DFT results

VFe2KCl8 [P-1, no. 2] by r2SCAN+U+rVV10 => cell volume per atom 25 Å³/atom
α-Mg2V2O7 [P21/c] by DFT-r2SCAN => cell volume per atom 12 Å³/atom; vs expt.: volume = 11.74 Å³/atom (diffraction)
NpTlRb2Se4 [P2/m, no. 10] by r2SCAN+rVV10 => cell volume per atom 31 Å³/atom
Zn3CoLa [Pm-3m, no. 221] by DFT-r2SCAN => cell volume per atom 19 Å³/atom
TiSnPt2S8 [C2/m] by DFT-r2SCAN => cell volume per atom 21 Å³/atom
L12 TaCo3 [Pm-3m] by PET-OMAD-S (machine-learned potential) => cell volume per atom 12 Å³/atom; vs expt.: volume = 12.36 Å³/atom (diffraction)
ordered RbCaAs0.5P0.5 [P4mm, no. 99] by r2SCAN+rVV10 => cell volume per atom 33 Å³/atom
ordered ZrPTe0.5Se0.5 [Imm2, no. 44] by DFT-PBEsol => cell volume per atom 20 Å³/atom
Sb2InSn [Cmmm] by MACE-MPA-0 (machine-learned potential) => cell volume per atom 29 Å³/atom
Al2AuNi2 [P4/mbm, no. 127] by DFT-r2SCAN => cell volume per atom 13 Å³/atom
Ti4C2AsP [P-6m2, no. 187] by r2SCAN+SOC => cell volume per atom 13 Å³/atom
ordered In0.25Al0.75P0.5As0.5 [R3m, no. 160] by DFT-r2SCAN => cell volume per atom 23 Å³/atom